Calculations on Lu2CAt2 (P-3m1) with r2SCAN+SOC yield a D(E) averaged from about 0.2 eV below to about 0.2 eV above E_F of 0.139 states/eV per atom.
With DFT-r2SCAN, we obtain for FeGe2YZn (#156) a K_0 of 82 GPa.
Calculations on Ag5Al2Sr (#71) with DFT-r2SCAN yield a density of states at the Fermi level of 0.41 per eV per atom.
With DFT-r2SCAN, we obtain for KO6UV (#14) a zz component of the V electric-field-gradient tensor in its principal axis system of 0.86 ×10²¹ V/m², an EFG asymmetry (V) of 0.99, a modulus of the vanadium nuclear quadrupole coupling e²Qq/h of 1.08 MHz and a V NQR frequency ν_NQR (highest line) of 0.207 MHz.
With DD-RSH-CAM, we obtain for neutral gallium on the tantalum site (Ga(Ta)) in GaTaO4 (gallium orthotantalate) (#30) (supercell size: 24 atoms) (remark: doubtful) a theoretical largest energy gap near the Fermi level of 4.115 eV. In experiments on undoped GaTaO4 (P2/c), the band gap is 4.61 eV (powder, diffuse reflectance).
Calculations on Lu substituting for Y (site 2 of 2) in Gd3YO6 (R-3) (1 in 4) with DFT-r2SCAN yield a total spin moment per cell of 84 Bohr magnetons and a largest atomic spin magnetic moment of 6.913 Bohr magnetons.
Calculations on Ga2S2Se (#44) with PBEsol+D3 yield a theoretical band-gap energy of 0.59 eV.
Calculations on CuNi8Pt6 (#2) with DFT-r2SCAN yield a spontaneous magnetization of 0.52 T and a spin polarization at E_F of -64 %.
With r2SCAN with HSE06 band edges, we obtain for O vacancy in Bi3InO6 (R-3) (site 18f at 0.06 0.2 0.39) (remark: further charges may be stable) an ε(2+/0) − E_v of 1.98 eV and an E_c − ε(2+/0) of 1.40 eV.
With DFT-r2SCAN, we obtain for F4NdRb (#62) a hole eff. mass (b direction) of 11 m0 and an a-axis hole mass m_h,a of 14 m0.
Calculations on ScHf2Rh3 (P4/mmm) with PET-OMAD-S (machine-learned potential) (remark: doubtful: it relaxed to a cell whose proportions differ from the given one's by over 8%) yield a lowest ω_opt(Γ) (< 0 if imaginary) of 60.41 cm^-1.
Calculations on conduction electrons in Ag2CdO4 (#141) with r2SCAN + spin-orbit coupling (remark: The undoped crystal's own electrons and holes change the coefficient by 10 μV/K or more up to 10¹⁸ per cm³ at 600 K and up to 10¹⁹ at 900 K, and the second set's often at heavier doping and lower temperature too. Those values hang on the gap, and on giving electrons and holes the same relaxation time. r2SCAN usually makes a gap too narrow. HSE06 gives these bands a gap of 1.99 eV) yield a maximum power factor per unit relaxation time (PF/τ) at room temperature of 18 ×10¹⁰ W/(m K² s), a maximum power factor per unit relaxation time (PF/τ) at 600 K of 40 ×10¹⁰ W/(m K² s) and a maximum power factor per unit relaxation time (PF/τ) at 900 K of 67 ×10¹⁰ W/(m K² s).